Calculated properties

Q: What does an estimate of Ce³⁺'s light (r²SCAN+U ΔSCF and a learned potential's force constants, scaled to measurement) give for perovskite calcium hafnium oxide?
A: The estimated Ce³⁺ 5d→4f emission energy is 3.29 eV.

Q: What does an estimate of Ce³⁺'s light (r²SCAN+U ΔSCF and a learned potential's force constants, scaled to measurement) give for Ba2LuScH2O4 (P3_121, trigonal)?
A: The estimated Ce³⁺ 5d→4f emission energy is 1.64 eV.

Q: What does an estimate of Ce³⁺'s light (r²SCAN+U ΔSCF and a learned potential's force constants, scaled to measurement) give for Ca2SF2 (P-3m1, trigonal)?
A: The estimated Ce³⁺ 5d→4f emission energy is 3.02 eV.

Q: What does an estimate of Ce³⁺'s light (PBEsol ΔSCF and a learned potential's force constants, scaled to measurement) give for NaLiCaI4 (P2/m, monoclinic)?
A: The estimated Ce³⁺ 5d→4f emission energy is 3.12 eV.